Computed values

Crystal	Space group	Case	observed	Functional	Remark	Result
Sr₅P₃H	P6₃/mcm, #193	-	-	r2SCAN+rVV10 shifted to the HSE06 gap	-	refractive index at long wavelengths 2.70; electronic permittivity 7.27; refractive index at 589 nm 3.17; birefringence at long wavelengths 0.016; birefringence at 589 nm 0.135; onset of direct absorption at 1 per μm 1.88 eV
Na5Gd4Si4O16F	I-4	-	-	DFT-r2SCAN	-	bulk modulus 111 GPa
C30H36N2O2	P-1	-	-	r2SCAN+rVV10	-	volume 8.2 Å³/atom
BaMgZn₂Al₂	P3̄m1, #164	-	-	DFT-PBEsol	-	formation energy -0.19 eV/atom
TlNdS₂	R3̄m, #166	V_S defect	-	r2SCAN+rVV10 with HSE06 band edges	-	zero phonon line (electron capture at charge +2) 1.21 eV; relaxation energy (electron capture at charge +2) 0.42 eV; mean phonon energy (electron capture at charge +2) 15 meV; lower bound on the Huang Rhys factor (electron capture at charge +2) 27.1; classical barrier to nonradiative capture (electron capture at charge +2) 0.38 eV; emission peak if radiative (electron capture at charge +2) 0.79 eV
Fm3̄m Li₂Se(110) deposited on I4̄2d CuInSe₂(110)	-	-	-	r2SCAN+rVV10	-	work of separation 0.990 J/m²; shortest distance across 2.45 Å; interface dipole -0.920 eV
SrNiSi₃	I4mm, #107	-	-	DFT-r2SCAN	-	quadrupole coupling size (Ni) 6.62 MHz; highest NQR line (Ni) 3.31 MHz
SiO₂	P2₁/c, #14	biaxial ε_∥ = -1.6%, (001) plane	unstrained SiO2 (P3221): volume 12.57 Å³/atom (diffraction)	PET-OMAD-S (machine-learned potential)	-	volume 14.6 Å³/atom
ZnSiAsP	I2₁2₁2₁, #24	-	-	DFT-r2SCAN	-	static dielectric constant 11.9
NbCu	P63/mmc	-	-	DFT-HSE06	-	lowest optical phonon at the zone centre (negative if imaginary) 135.6 cm⁻¹
BaNi2(PO4)2	R-3	neutral Ba vacancy, Ba-rich	-	r2SCAN+U	-	change of net moment 2 μB
B19 VPt	Pmma, #51	[010] axis strained by +1.6%, remaining dimensions unchanged	-	DFT-HSE06	-	lowest optical phonon at the zone centre (negative if imaginary) -92.06 cm⁻¹
Ba3ZnGe2	P21/c	-	-	r2SCAN+rVV10	-	shear modulus 9 GPa; Young's modulus 24 GPa
Mg₂ScNbO₆	R3, #146	-	-	SevenNet-0 (machine-learned potential)	-	lowest optical phonon at the zone centre (negative if imaginary) 181.9 cm⁻¹
calcite-type VBO₃	-	-	net moment 0.362 μB/atom (from static magnetisation)	vdW-DF-cx	-	magnetic moment 0.40 μB/atom
trigonal KLiSO₄	-	free holes	-	HSE06 + SOC	-	Seebeck coefficient at 900 K (doping 1e+18 per cm³) 856 μV/K; Seebeck coefficient at 900 K (doping 1e+19 per cm³) 658 μV/K; Seebeck coefficient at 900 K (doping 1e+20 per cm³) 460 μV/K; Seebeck coefficient at 900 K (doping 1e+21 per cm³) 261 μV/K
Rb₃Na₃CdBr₈	R3̄m, #166	-	-	r2SCAN+rVV10	-	formation energy -1.70 eV/atom
VZn₃Ga₃	R3̄m, #166	-	-	DFT-HSE06	doubtful: it includes the strain energy of another functional's geometry	formation energy -0.12 eV/atom
NiSn₂	Fm3̄m, #225	-	-	MACE-MPA-0 (machine-learned potential)	-	lowest optical phonon at the zone centre (negative if imaginary) 130.9 cm⁻¹
Cs₂HgGeTe₄	I4̄2m, #121	-	-	r2SCAN+rVV10	-	hole mass (in the ab plane) 0.89 m_e; hole mass (along c) 0.86 m_e
orthorhombic SrCuO₂	-	-	-	r2SCAN+U	-	volume 14.3 Å³/atom
MgRhCuAu	F4̄3m, #216	-	-	DFT-r2SCAN	-	absorption of a small sphere in water (400 to 700 nm) 19 μm²/μm³; absorption of a small sphere in water (700 to 1350 nm) 5.2 μm²/μm³
AgIn₅Te₈	P4̄2m, #111	-	band gap 1.11 eV (optical); AgIn5Te8 (alloy, I-42m): band gap 0.99 eV (UV-vis absorption)	DFT-HSE06	-	calculated least direct gap 1.10 eV; calculated band gap with spin-orbit coupling 0.87 eV; calculated least direct gap with spin-orbit coupling 0.87 eV
pyrochlore Hg₂Ni₂OF₆	-	T/K = 600	-	r2SCAN+U	-	frequency below which heat is carried (50%) 40 cm-1; frequency below which heat is carried (90%) 273 cm-1
La₆ScMg₅	Cmmm, #65	-	-	DFT-r2SCAN	-	wavelength (dip in reflectance) 520 nm; reflectance (dip in reflectance) 54 %
TiCoPtCu	Pmmm, #47	-	-	DFT-r2SCAN	-	quadrupole coupling size (Co) 32.9 MHz; highest NQR line (Co) 6.75 MHz; field gradient Vzz (Cu) -1.59 ×10²¹ V/m²; quadrupole coupling size (Cu) 8.46 MHz; highest NQR line (Cu) 4.42 MHz
Tm₂MgSe₄	Fd3̄m, #227	-	-	r2SCAN+rVV10	-	rms displacement along one axis at 298 K (Tm) 0.102 Å; rms displacement along one axis at 298 K (Mg) 0.109 Å; rms displacement along one axis at 298 K (Se) 0.101 Å
EuPdP	P6₃/mmc, #194	-	-	DFT-r2SCAN	-	rms displacement along one axis at 298 K (Eu) 0.090 Å; rms displacement along one axis at 298 K (Pd) 0.088 Å; rms displacement along one axis at 298 K (P) 0.093 Å
MgZr₃NiIr₂Al₂	Amm2, #38	-	-	DFT-r2SCAN	-	mean Bader charge (Mg) 1.51 e; mean Bader charge (Zr) 1.58 e; mean Bader charge (Ni) -2.97 e; mean Bader charge (Ir) -2.93 e; mean Bader charge (Al) 1.29 e
Al₂O₃	R3m, #160	-	Al2O3 (phase not stated): band gap 8.85 eV (perpendicular orientation)	DFT-HSE06	-	calculated band gap 6.04 eV
Bi₄Ge₃O₁₂	I4̄3d, #220	Ge_Bi defect, in the growth environment that most promotes this defect	-	r2SCAN with HSE06 band edges	-	formation energy with Fermi level at valence band top (charge +1) -0.04 eV; formation energy with Fermi level at valence band top (charge 0) 2.03 eV; formation energy with Fermi level at valence band top (charge -1) 4.19 eV
Y₁₂Ni₅Al	Immm, #71	-	-	DFT-r2SCAN	-	mean interband ε2 from 800 to 2500 nm 39